Simulation summary

Within HSE06, the (110) face of La2OSe2 (Cmc21, orthorhombic) (16.1 Å slab) is found to have a surface ionisation energy of 5.43 eV.
The (001) face of CaP4 (P21/c, monoclinic) (top layer half a plane of P, then Ca) was studied in r²SCAN, where its E_vac − E_F equals 3.61 eV.
Within r2SCAN+rVV10, monolayer ZrSe2 on Pd(100) is found to have an unrelaxed work of adhesion of 1.48 J/m^2, a sheet-to-surface distance of 2.16 Å, a work function Φ of the contact of 5.18 eV and a vacuum level shift on adding the 2D layer of 0.0203 eV.
Within r²SCAN, CaIn2Ga (P4/mmm) is found to have a 5s-projected electron count per In site in the occupied bands of 1.3, a normalized first moment of the occupied In 5s projected density of states about E_F of -5.18 eV, a 5p-projected electron count per In site in the occupied bands of 2.1, a normalized first moment of the occupied In 5p projected density of states about E_F of -2.86 eV, a 4s-projected electron count per Ga site in the occupied bands of 1.4 and a normalized first moment of the occupied Ga 4s projected density of states about E_F of -5.52 eV.
Within r2SCAN shifted to the HSE06 gap, K2AgAuO4 (Amm2) is found to have a calculated energy difference ΔE (absorption onset minus band gap) of 0.72 eV, a photon energy hν at the 10 per micron onset of direct absorption of 3.32 eV, an optical absorption coefficient for vertical transitions at a wavelength of 589 nm of 0.00 per μm and a η_max of an ideal 0.5 μm thick solar cell (direct transitions only) of 3.7 %.
a P63mc MgTe(10-10)/Fm-3m Xe(111) stack was studied in r2SCAN+rVV10 with HSE06 band edges, where its ΔE_v (MgTe relative to Xe) equals 2.27 eV and its ΔE_c (MgTe relative to Xe) equals -1.59 eV.
Within r²SCAN, Ni5P2 (Ibam) is found to have a mean atoms-in-molecules (AIM) basin volume for Ni of 9.8 Å3 and a mean atoms-in-molecules (AIM) basin volume for P of 12.6 Å3.
Within r²SCAN, MgAgAl3 (P21/m) is found to have an optical absorption per unit volume of a small spherical particle in water between 400 and 700 nm of 7.1 μm²/μm³ and an optical absorption per unit volume of a small spherical particle in water between 700 and 1350 nm of 2.2 μm²/μm³.
Within r²SCAN, Nb2SbTa (Ama2, orthorhombic) is found to have a total DOS at the Fermi energy calculated with SOC of 0.30 per eV per atom.
Neutral sulfur on the tellurium site (site 1 of 5) in STe5Zn6 (Pm, monoclinic) (24 atoms per supercell, pure elements as reference) was studied in PBEsol, where its E_f equals -0.50 eV.
CGaNbSc (P-6m2, hexagonal) was studied in linear response in r2SCAN, where its λ equals 0.33.
P6PdPt2 (P21/c, monoclinic) was studied in r2SCAN+rVV10, where its total magnetic moment per atom equals 0.00 μB/atom.
AlRu2W (Fm-3m, cubic) was studied in r²SCAN, where its density of states at the Fermi level equals 0.85 per eV per atom.
Gd12O28Ta3V (C2/m, monoclinic) was studied in HSE06, where its calculated band gap including spin-orbit coupling equals 3.13 eV.
Within HSE06+D3, sodium iodide (Fm-3m, cubic) is found to have a calculated bandgap energy of 4.95 eV. As measured, it has a band gap of 5.9 eV (at an uncertain temperature).
Within r²SCAN, HfZr8 (I4/mmm, tetragonal) is found to have a principal component of the electric field gradient at the hafnium site of 0.47 ×10²¹ V/m², an EFG asymmetry parameter η at the Hf site of 0.00, a size of the Hf NMR quadrupolar coupling C_Q of 38.6 MHz and a highest NQR transition frequency for Hf of 8.28 MHz.
GaTaF6 (Fm-3m) was studied in r²SCAN, where its pressure derivative of the band gap equals -561 meV/GPa, its calculated volume deformation potential of the band gap a_V equals 9.17 eV, its calculated logarithmic volume derivative of the minimum direct bandgap equals 9.17 eV and its bulk modulus of elasticity equals 16.4 GPa.
Within r2SCAN+rVV10, a neutral Te vacancy in Tl3Pm2ErTe6 (C2/m) (site 8j at 0.23 0.34 0.72, Te-rich) is found to have an E_f (unrelaxed) of 4.16 eV and a change in net magnetisation with 4f moments omitted of 0.0 μB.
HgRb2SnTe4 (I-42m, tetragonal) was studied in r2SCAN+rVV10, where its specific heat c_v at 298 K equals 0.196 J/g·K.
zirconium(IV) molybdate (C2/m, monoclinic) was studied in r2SCAN+rVV10, where its lattice thermal conductivity along the most conductive direction at room temperature (BTE, r2SCAN) equals 2.83 W/(m K).
Within r²SCAN, V2Ni3Pd2 (C2/m) is found to have an elastic shear modulus of 83.3 GPa, an elastic modulus of 221 GPa, a Poisson's coefficient ν of 0.33, a ρ_calc of 9.39 g/cm3, a bulk modulus of elasticity of 211 GPa and an elastic anisotropy index Aᵁ of 1.1.
CrPt4Cu3 (I4/mmm) was studied in MACE-MPA-0 (machine-learned potential) (remark: without LO-TO splitting), where its highest phonon wavenumber at q = 0 (without LO–TO splitting) equals 236 1/cm.
Within r2SCANh, Cu8OsSe12Si3 (P1, triclinic) is found to have a calculated bandgap energy of 0.73 eV.
Within r2SCAN+rVV10, R-3m Bi2Te3(0001) on Pnma SnS(100) is found to have a separation work of 0.32 J/m^2 and a shortest film–substrate distance of 3.64 Å.
Within r²SCAN, TbCd3 (P63/mmc) is found to have a density of states at the Fermi level of 0.46 per eV per atom.
CCoDy (P42/mmc, tetragonal) was studied in r²SCAN (remark: metallic, and in good metals electrons carry most of the heat), where its ratio of bulk to shear moduli (K/G) equals 2.05, its longitudinal elastic wave velocity (v_l) equals 5.18 km s⁻¹, its transverse sound velocity equals 2.82 km s⁻¹, its average sound velocity equals 3.14 km s⁻¹, its Θ_D equals 378 K and its minimal lattice thermal conductivity (k_min) equals 0.98 W/(m K).
Within r2SCAN+rVV10, Al2SSe2 (C2/m, monoclinic) is found to have a ratio of bulk to shear moduli (K/G) of 1.70, a longitudinal elastic wave velocity (v_l) of 4.05 km s⁻¹, a transverse sound velocity of 2.33 km s⁻¹, an average sound velocity of 2.58 km s⁻¹, a Θ_D of 272 K and a minimal lattice thermal conductivity (k_min) of 0.60 W/(m K).
Within PBEsol, Ca3Al4Sn2 (P-62m) is found to have a bulk resistivity at room temperature of 25.9 μΩ·cm.
GdKNaNbO5 (P4/nmm, tetragonal) was studied in HSE06, where its phonon MFP at 50% of cumulative κ_L at room temperature from the HSE06 Boltzmann transport equation equals 16.7 nm, its four-phonon scattering fraction for heat-carrying phonons at room temperature (BTE, HSE06) equals 12.5 % and its fraction of bulk lattice thermal conductivity retained at a grain size of 50 nm at room temperature (HSE06) equals 73 %.
KSbSn (R3m, rhombohedral) was studied in mBEEF, where its orientationally averaged effective hole mass (harmonic average) equals 0.366 m0.
Within r2SCAN+U, sarcopside iron(II) orthophosphate (P21/c, monoclinic) (remark: the magnetic order is undecided) is found to have a site magnetic moment (max.) of 3.49 μB, a magnetization of 0.31 T and an energy by which FM order is favored over the best competing order of -9 meV per magnetic atom.
Within PBEsol, GeMg3Pt3 (R-3m, rhombohedral) is found to have a density of states N(E) averaged over approximately E_F ± 0.2 eV of 0.409 states/eV per atom, a single-crystal elastic constant C11 of 180.2 GPa, a single-crystal elastic constant C12 of 118.3 GPa, a single-crystal elastic constant C13 of 71.38 GPa, a single-crystal elastic constant C33 of 179.6 GPa and a single-crystal elastic constant C44 of 21.91 GPa.